{"formula": "(100)-oriented Sr4Ir6O19 surface", "sg": "I23", "case": "terminated by 2 O, with IrO2 beneath", "xc": "r2SCAN", "surface formation energy [J m⁻²]": 1.03}
{"formula": "ZrTi2NiIr2Al3", "sg": "Amm2", "xc": "r2SCAN", "C11 [GPa]": 248, "C12 [GPa]": 124, "C13 [GPa]": 124, "C22 [GPa]": 301, "C23 [GPa]": 127, "C33 [GPa]": 292}
{"formula": "HfTaFe4", "sg": "F-43m", "case": "double counting: fixed, bands: r2scan, kelvin: 600", "xc": "r2SCAN+DMFT at 600 K with a fixed double counting", "percentage of magnetic-ion-derived states at the poorer edge of the DMFT gap E_g, reported as 0 if E_g is zero or set by a wide band [%]": 0.00}
{"formula": "YInAl2N4", "sg": "C2/m", "xc": "PBEsol", "remark": "doubtful: two programs disagree under PBEsol", "directionally averaged hole effective mass (harmonic mean) [m_0]": 1.005}
{"formula": "Rb3AuI2", "sg": "Immm", "xc": "SG4", "volume per atom [Å3/atom]": 47.7}
{"formula": "BaZrGeO5", "sg": "C2/c", "xc": "r2SCAN", "volume per atom [Å3/atom]": 15.0}
{"formula": "TaN (11-20) (P-62m)/cubic Ti2C (100) interface", "xc": "r2SCAN+rVV10", "shortest distance across the interface [Å]": 1.94}
{"formula": "In3SbTe2", "sg": "C2/m", "case": "Te-site P, substitution level 1/10", "xc": "PBEsol", "electronic DOS in a window of about ±0.4 eV centered on the Fermi energy [states/eV per atom]": 0.305}
{"formula": "CaAl4Te7", "sg": "Pmn2_1", "xc": "r2SCAN+rVV10", "electron occupation of the 3p subshell per aluminum atom": 1.8, "electron occupation of the 5s subshell per tellurium atom": 1.7, "VBM-referenced center of mass of the occupied Te 5s partial DOS [eV]": -10.48, "electron occupation of the 5p subshell per tellurium atom": 4.5, "VBM-referenced center of mass of the occupied Te 5p partial DOS [eV]": -1.88}
{"formula": "Sc8Zn2In", "sg": "C2/m", "xc": "r2SCAN", "Sc-3d N(E_F) per eV per Sc atom": 0.88, "Zn-3d N(E_F) per eV per Zn atom": 0.015, "In-5s N(E_F) per eV per In atom": 0.015, "In-5p N(E_F) per eV per In atom": 0.35}
{"formula": "Tl2Cu2SnS4", "sg": "Ibam", "expt.": "volume 22.58 Å³/atom (175 K, diffraction)", "xc": "r2SCAN", "volume per atom [Å3/atom]": 23.0}
{"formula": "Na2UO4", "sg": "P2/m", "expt.": "Na2UO4 (Pccn): volume 14.49 Å³/atom (diffraction)", "xc": "r2SCAN+rVV10", "volume per atom [Å3/atom]": 14.9}
{"formula": "monoclinic HfO2", "case": "defect pair of Hf-site Si and an interstitial F atom", "xc": "HSE06", "remark": "Si_Hf–F_i can rearrange into a lower defect; F_i can rearrange into a lower defect", "pair binding energy (Fermi level in the middle of the gap, energy released on pairing) [eV]": 0.84}
{"formula": "Zr2AuGa2", "sg": "C2/m", "xc": "r2SCAN", "Zr-4d N(E_F) per eV per Zr atom": 0.62, "Au-5d N(E_F) per eV per Au atom": 0.089, "Ga-4s N(E_F) per eV per Ga atom": 0.009, "Ga-4p N(E_F) per eV per Ga atom": 0.16}
{"formula": "Rb2BeO2", "sg": "I4/mmm", "xc": "PBEsol", "volume per atom [Å3/atom]": 20.3}
{"formula": "Rb2HfW3O12", "sg": "R-3m", "xc": "r2SCAN", "n-type DOS effective mass [m_0]": 6.5, "conduction-band effective DOS at room temperature [cm⁻³]": 4.2e+20, "energy difference between the first and second conduction bands [eV]": 0.00, "effective mass (holes) [m_0]": 2.5, "density of states effective mass of holes [m_0]": 8.2, "effective density of states at the valence band edge at room temperature [cm⁻³]": 5.9e+20}
{"formula": "Y2Au15In2", "sg": "R-3m", "xc": "r2SCAN", "E_f [eV per atom]": -0.29}
{"formula": "Fe2Co3Ga", "sg": "P-3m1", "xc": "r2SCAN, harmonic", "r²SCAN maximum phonon frequency ω_max [cm-1]": 318, "lowest phonon frequency at cell-doubling wave vectors from r2SCAN (negative values denote imaginary modes) [cm-1]": 56, "upper bound over lower bound of the lowest forbidden phonon frequency range (DFT-r2SCAN, 1 if there is none)": 1, "harmonic ρc_v(298 K) from r2SCAN [MJ/(m³·K)]": 3.277}
{"formula": "ordered AlAs0.4Sb0.6", "sg": "R-3m", "case": "-2% (11-20) biaxial strain", "xc": "PET-OMAD-S (machine-learned potential)", "lowest optical phonon frequency at Γ (imaginary shown as negative) [cm-1]": 51.50}
{"formula": "K3AuI2", "sg": "I4/mmm", "xc": "HSE06", "electron effective mass [m_0]": 0.62}
{"formula": "TiIrZn", "sg": "P-3m1", "xc": "r2SCAN+DMFT at 600 K with a fixed double counting, paramagnetic", "DMFT-calculated electronic gap of the paramagnet [eV]": 0.0, "m*/m_band (DMFT)": 1.06, "Sommerfeld coefficient γ per formula unit from DMFT [mJ/(mol K²)]": 1.5, "largest instantaneous local magnetic moment along one axis from DMFT [Bohr magnetons]": 1.57, "largest long-lived local moment of the paramagnet along a single axis from dynamical mean-field theory [Bohr magnetons]": 0.06}
{"formula": "Pt2ZnGe2", "sg": "P-3m1", "case": "at 8 GPa", "xc": "vdW-DF3-opt2", "electronic DOS in a window of about ±0.2 eV centered on the Fermi energy [states/eV per atom]": 0.437}
{"formula": "ErCr6Ge6", "sg": "Amm2", "xc": "r2SCAN", "rigidity modulus [GPa]": 83.0, "E-modulus [GPa]": 189, "Poisson coefficient": 0.14, "crystal density [g/cm^3]": 7.47, "bulk modulus [GPa]": 83.6, "universal anisotropy index A^U": 0.19}
{"formula": "LaTaNi2Si2", "sg": "P6_3/mmc", "xc": "r2SCAN", "E_f [eV per atom]": -0.69}
{"formula": "HoBi2O4I", "sg": "P4/mmm", "xc": "r2SCAN", "C11 [GPa]": 171, "C12 [GPa]": 84.7, "C13 [GPa]": 33.8, "C33 [GPa]": 85.8, "C44 [GPa]": 28.6, "C66 [GPa]": 83.9}
{"formula": "Ti2MoAl", "sg": "Fm-3m", "xc": "r2SCAN", "average Bader volume of Ti [Å^3]": 11.1, "average Bader volume of Mo [Å^3]": 23.8, "average Bader volume of Al [Å^3]": 17.5}
{"formula": "LaCu4Zn", "sg": "F-43m", "xc": "r2SCAN", "interband imaginary permittivity ε″ at 3 eV": 14, "interband imaginary permittivity ε″ at 5 eV": 8.2}
{"formula": "Ni2PtCu2Ga2", "sg": "C2/m", "xc": "r2SCAN", "volume per atom [Å3/atom]": 12.5}
{"formula": "amorphous Si0.79Al0.21O1.11N0.52", "xc": "r2SCAN+rVV10", "remark": "a learned potential made the glass", "mean Born effective charge of aluminum [e]": 2.74, "mean Born effective charge of nitrogen [e]": -2.13, "mean Born effective charge of oxygen [e]": -1.79, "mean Born effective charge of silicon [e]": 3.20}
{"formula": "Ca2Zr3O8", "sg": "C2/m", "case": "interstitial Zr, Δμ at the growth limit of lowest defect ΔH_f", "xc": "r2SCAN with HSE06 band edges", "remark": "further charges may be stable", "E_form (E_F at midgap) [eV]": -3.16}
{"formula": "AuIrI4", "sg": "C2/c", "xc": "r2SCAN+rVV10", "d_NN(Au–I) [Å]": 2.57, "d_NN(Ir–I) [Å]": 2.66}
{"formula": "Mg2Rh5SnP2", "sg": "P4/mbm", "xc": "r2SCAN", "V_zz(P) [×10²¹ V/m²]": -3.61, "EFG asymmetry parameter η at the P site": 0.38}